First-principles data

[r²SCAN] PbMg4Te3Se2 [C2/m] (remark: without LO-TO splitting): ω_max(Γ) = 244 cm⁻¹
[HSE06+D3(BJ)] SnPtS2Se2 [C2/m], -0.8% uniaxial strain along [001] (remark: without LO-TO splitting): ω_max(Γ) = 345 cm⁻¹
[r²SCAN] monoclinic HgLi₂SSe₃Sn [Cm] (remark: without LO-TO splitting): ω_max(Γ) = 372 cm⁻¹
[r²SCAN] rhombohedral CuIrSrZn [R3m], uniaxial strain ε = -1% along [11̄00] (remark: without LO-TO splitting): ω_max(Γ) = 247 cm⁻¹
[r²SCAN] In5S5Br [Pmn21] (remark: without LO-TO splitting): ω_max(Γ) = 328 cm⁻¹
[r²SCAN] triclinic Ni₂O₁₀P₂U [P1̄] (remark: without LO-TO splitting): ω_max(Γ) = 1093 cm⁻¹
[HSE] orthorhombic Al₄As₂InP₃ [Imm2], -3.6% (001) biaxial strain (remark: without LO-TO splitting): ω_max(Γ) = 472 cm⁻¹
[GGA-PBEsol] hexagonal molybdenum phosphide [P6̄m2] (remark: without LO-TO splitting): ω_max(Γ) = 412 cm⁻¹; vs experiment: highest zone-centre phonon 409 cm⁻¹ (single crystal, Raman at room temperature)
[GGA-PBEsol] tetragonal AlBGa₂N₄ [P4̄2m], +1.5% (001) biaxial strain (remark: without LO-TO splitting): ω_max(Γ) = 739 cm⁻¹
[r²SCAN] LaCuTeS [P21/c] (remark: without LO-TO splitting): ω_max(Γ) = 279 cm⁻¹
[r²SCAN] trigonal O₇Si₂Tl₆ [P3̄] (remark: without LO-TO splitting): ω_max(Γ) = 1028 cm⁻¹
[PET-MAD-S 1.6 (machine-learned potential)] rhombohedral HgInPTe [R3m], +3% (101̄0) biaxial strain (remark: without LO-TO splitting): ω_max(Γ) = 285 cm⁻¹
[GGA-PBEsol] cubic germanium diphosphide [Pa3̄] (remark: without LO-TO splitting): ω_max(Γ) = 471 cm⁻¹
[r²SCAN] cubic FeGeRuTi [F4̄3m] (remark: without LO-TO splitting): ω_max(Γ) = 273 cm⁻¹
[r²SCAN] cubic Ca₆OSi₂ [Fm3̄m] (remark: without LO-TO splitting): ω_max(Γ) = 372 cm⁻¹
[HSE] K2GaScO4 [P2/m] (remark: without LO-TO splitting): ω_max(Γ) = 574 cm⁻¹
[PET-OMAD-S (machine-learned potential)] monoclinic AgAlCu₂ [Pm] (remark: without LO-TO splitting): ω_max(Γ) = 314 cm⁻¹
[r2SCAN+rVV10] trigonal Ge₂SeSnTe₂ [P3m1] (remark: without LO-TO splitting): ω_max(Γ) = 183 cm⁻¹
[r2SCAN+U] cubic F₆HfV [Fm3̄m] (remark: has imaginary modes; without LO-TO splitting): ω_max(Γ) = 659 cm⁻¹
[HSE] tetragonal Ni₂ScSi₂ [I4/mmm] (remark: without LO-TO splitting): ω_max(Γ) = 452 cm⁻¹
[r²SCAN] Ba3SnO4 [Pmn21] (remark: has imaginary modes; without LO-TO splitting): ω_max(Γ) = 513 cm⁻¹
[r²SCAN] tetragonal manganese thiogallate [I4̄] (remark: without LO-TO splitting): ω_max(Γ) = 356 cm⁻¹
[r2SCAN+rVV10] orthorhombic Ge₄Se₃Te [Pmn2₁] (remark: has imaginary modes; without LO-TO splitting): ω_max(Γ) = 170 cm⁻¹
[HSE] rhombohedral Ba₂LiPd [R3m], lattice fixed to that of Ba₂NiLi (remark: doubtful: differences from other cells or methods may come from unequal k-meshes, smearings or other settings; without LO-TO splitting): ω_max(Γ) = 327 cm⁻¹